Compound, Space group, System, measured, Theory, Remark, Result
Be, P63/mmc, -, "linear thermal expansion coefficient = 11.4 10⁻⁶/K (I-70 grade), Grüneisen parameter = 1.2 (295 K, experimental ambient value of the thermodynamic parameter), heat capacity = 17 J/(mol K) (hcp, 293 K), standard entropy = 9.5 J/(mol K) (hcp, 298 K)", PET-OMAD-S (machine-learned potential), -, mean linear thermal expansion coefficient at 300 K 12.78 10⁻⁶/K; mean Grüneisen parameter at 300 K 1.376; heat capacity at constant pressure at 300 K 15.92 J/(mol K); entropy at 298.15 K 8.971 J/(mol K)
Nb2Ni7Ga5, No. 164, -, -, "PBEsol, quasi-harmonic to first order, at constant pressure, with the electrons' part, if any", -, heat capacity at constant pressure at 300 K by PBEsol 343 J/(mol K)
GeSi3, No. 160, -, -, PET-OMAD-S (machine-learned potential), -, lowest optical phonon at the zone centre (negative if imaginary) 84.45 cm⁻¹; mean linear thermal expansion coefficient at 300 K 3.380 10⁻⁶/K; thermal expansion coefficient across the c axis at 300 K 3.222 10⁻⁶/K; thermal expansion coefficient along the c axis at 300 K 3.695 10⁻⁶/K; mean Grüneisen parameter at 300 K 0.495; heat capacity at constant pressure at 300 K 83.68 J/(mol K)
perovskite KMgF3, Pm-3m, -, "Grüneisen parameter = 1.83 (thermodynamic, from αK_T/ρC_V)", DFT-LDA, -, lowest optical phonon at the zone centre (negative if imaginary) 160.2 cm⁻¹; mean linear thermal expansion coefficient at 300 K 15.98 10⁻⁶/K; mean Grüneisen parameter at 300 K 1.445; heat capacity at constant pressure at 300 K 108.00 J/(mol K); entropy at 298.15 K 117.15 J/(mol K)
HoPd6Ge3, No. 187, -, -, "a learned potential, quasi-harmonic to first order, at constant pressure, on a structure that the potential relaxed and DFT didn't", -, heat capacity at constant pressure at 300 K by a learned potential 243 J/(mol K)
NaHgBi, No. 216, -, -, "PBEsol, harmonic", -, ratio of the lowest phonon gap's upper edge to its lower (1 if there is no gap) by PBEsol 1.63; zero-point energy by PBEsol 17.2 meV per atom; vibrational entropy at 298 K by PBEsol 147.6 J/(mol K)
MAX-phase V2GaC, -, -, -, "PBEsol, quasi-harmonic to first order, at constant pressure", -, heat capacity at constant pressure at 300 K by PBEsol 79.6 J/(mol K)
fcc ScH2, -, -, -, "r²SCAN, harmonic", -, ratio of the lowest phonon gap's upper edge to its lower (1 if there is no gap) by r2SCAN 3.05; zero-point energy by r2SCAN 150.9 meV per atom; vibrational entropy at 298 K by r2SCAN 27.9 J/(mol K)
rock-salt LaSe, Fm-3m, -, "Sommerfeld coefficient = 4.4 mJ/(mol K²) (NaCl type, separated from specific heat at medium temperatures)", PBEsol with the coupling to phonons, -, Sommerfeld coefficient γ 4.41 mJ/(mol K²)
Rb, Im-3m, -, "linear thermal expansion coefficient = 90 10⁻⁶/K (293 K), Grüneisen parameter = 1.48 (bcc), heat capacity = 7.36 cal/(mol K) (bcc), standard entropy = 76.78 J/(mol K) (298.15 K)", DFT (PBE), doubtful, mean linear thermal expansion coefficient at 300 K 73.20 10⁻⁶/K; mean Grüneisen parameter at 300 K 1.308; heat capacity at constant pressure at 300 K 27.74 J/(mol K); entropy at 298.15 K 75.62 J/(mol K)
MoWC2, No. 164, -, -, DFT (PBEsol), -, entropy at 298.15 K 69.36 J/(mol K)
Li4Hf16Pd17Sn17, No. 82, element: Sn, -, "r²SCAN, harmonic", -, ratio of the lowest phonon gap's upper edge to its lower (1 if there is no gap) by r2SCAN 1.44; zero-point energy by r2SCAN 28.7 meV per atom; vibrational entropy at 298 K by r2SCAN 1917 J/(mol K); mean frequency of Sn's vibrations by r2SCAN 142 cm⁻¹; mean force constant of Sn by r2SCAN 156 N/m; root-mean-square displacement of Sn along one axis at 0 K by r2SCAN 0.0337 Å
cubic antiperovskite Ca3SbN, -, temperature: 300, volume = 22.87 Å³/atom (diffraction), "PET-MAD, anharmonic (SCPH), at 300 K, on a structure that the potential relaxed and DFT didn't", -, volume at 300 K by SCPH in a learned potential 23.07 Å³ per atom; vibrational entropy at 300 K by SCPH in a learned potential 152.5 J/(mol K)
half-Heusler ThNiSn, -, element: Sn, -, "PBEsol, harmonic", -, ratio of the lowest phonon gap's upper edge to its lower (1 if there is no gap) by PBEsol 1; zero-point energy by PBEsol 23.1 meV per atom; vibrational entropy at 298 K by PBEsol 118.2 J/(mol K); harmonic heat capacity at 298 K by PBEsol 72.6 J/(mol K); mean frequency of Sn's vibrations by PBEsol 130 cm⁻¹; root-mean-square displacement of Sn along one axis at 298 K by PBEsol 0.074 Å
CeOs4P12, No. 204, -, -, "PBEsol, quasi-harmonic to first order, at constant pressure, with the electrons' part, if any", -, heat capacity at constant pressure at 300 K by PBEsol 362 J/(mol K)
InAl2As3, No. 156, -, -, DFT (PBEsol), -, lowest optical phonon at the zone centre (negative if imaginary) 46.48 cm⁻¹; mean linear thermal expansion coefficient at 300 K 3.915 10⁻⁶/K; thermal expansion coefficient across the c axis at 300 K 3.752 10⁻⁶/K; thermal expansion coefficient along the c axis at 300 K 4.239 10⁻⁶/K; mean Grüneisen parameter at 300 K 0.504; heat capacity at constant pressure at 300 K 136.56 J/(mol K)
Zr3O, No. 162, -, -, "PBEsol, quasi-harmonic to first order, at constant pressure", -, heat capacity at constant pressure at 300 K by PBEsol 93.2 J/(mol K)
Mo3Al8, No. 12, -, -, "PBEsol, quasi-harmonic to first order, at constant pressure, with the electrons' part, if any", -, heat capacity at constant pressure at 300 K by PBEsol 241 J/(mol K)
Sm2ZnGe2, No. 127, element: Zn, -, "PBEsol, harmonic, at constant volume", -, harmonic heat capacity at 298 K by PBEsol 120.5 J/(mol K)
Li4ZnP2, R-3m, -, -, "PBEsol, quasi-harmonic to first order, at constant pressure, with the electrons' part, if any", -, heat capacity at constant pressure at 300 K by PBEsol 154.7 J/(mol K)
perovskite YTiO3, No. 62, -, "highest zone-centre phonon = 650 cm⁻¹ (single crystal, 80 K, polarized Raman scattering)", "r²SCAN+U, harmonic", -, "vibrational entropy at 298 K by r2SCAN+U 94.5 J/(mol K); lowest phonon among the waves that double the cell (negative if imaginary) by r2SCAN+U 80 cm⁻¹; ratio of the lowest phonon gap's upper edge to its lower (1 if there is no gap) by r2SCAN+U 1; highest phonon at Γ without the LO shift by r2SCAN+U 643 cm⁻¹; most imaginary phonon (negative, or 0 if there is none) by r2SCAN+U 0 cm⁻¹; lowest optical phonon at Γ (negative if imaginary) by r2SCAN+U 110 cm⁻¹"
HgS, P63mc, -, "HgS (P3121): linear thermal expansion coefficient = 18.8 10⁻⁶/K (along c, 293 to 473 K); HgS (cinnabar, P3121): linear thermal expansion coefficient = 17.9 10⁻⁶/K (in the basal plane, 313 K); HgS (zincblende, F-43m): linear thermal expansion coefficient = 7.7 10⁻⁶/K (300 K); HgS (α (cinnabar), P3121): heat capacity = 48.8 J/(mol K) (298 K)", DFT (PBEsol), -, lowest optical phonon at the zone centre (negative if imaginary) 22.44 cm⁻¹; mean linear thermal expansion coefficient at 300 K 2.645 10⁻⁶/K; thermal expansion coefficient across the c axis at 300 K 1.663 10⁻⁶/K; thermal expansion coefficient along the c axis at 300 K 4.611 10⁻⁶/K; mean Grüneisen parameter at 300 K 0.311; heat capacity at constant pressure at 300 K 47.02 J/(mol K)
MoH2, No. 186, -, -, "PBEsol, quasi-harmonic to first order, at constant pressure", -, heat capacity at constant pressure at 300 K by PBEsol 31.5 J/(mol K)
Th2IrGe2, No. 12, -, -, "PBEsol, quasi-harmonic to first order, at constant pressure", -, heat capacity at constant pressure at 300 K by PBEsol 124.5 J/(mol K)